Within r²SCAN+rVV10, Ta2Au7Cd6 (space group I4/mmm) (non-spin-polarized) is found to have a volume of 18 Å³ per atom. Within r2SCAN, Tl4GeO4 (space group I4_1/a) is found to have a volume of 23 Å³ per atom. Within PBEsol, ordered Mg0.5Zn0.5O (space group P-4m2) ((100) in-plane biaxial strain of +2%) is found to have a volume of 12 Å³ per atom. Within r2SCAN, KPt2In6Ga3 (space group P6/mmm) is found to have a volume of 23 Å³ per atom. Within LDA, MoP (space group P-6m2) (uniaxial [1-100] strain of -0.75%) is found to have a volume of 14 Å³ per atom. Experiment gives unstrained MoP (P-6m2) a volume of 14.35 Å³/atom (diffraction). Within HSEsol, TlLaSe2 (space group Amm2) is found to have a volume of 26 Å³ per atom. NaLaAlF7 (space group P2_1) was studied in r²SCANh, where its volume equals 13 Å³ per atom. Within r2SCAN, NaLiMgSi (space group F-43m) is found to have a volume of 18 Å³ per atom. Rb2AgInBr6 (space group R-3) was studied in r²SCAN+rVV10, where its volume equals 32 Å³ per atom. Within rev-vdW-DF2, AsBr5Cl4 (space group I-4) is found to have a volume of 32 Å³ per atom. KCu2S2 (space group P-3m1) was studied in r²SCAN+rVV10, where its volume equals 19 Å³ per atom. TbAl4 (space group Imma) was studied in r2SCAN, where its volume equals 19 Å³ per atom.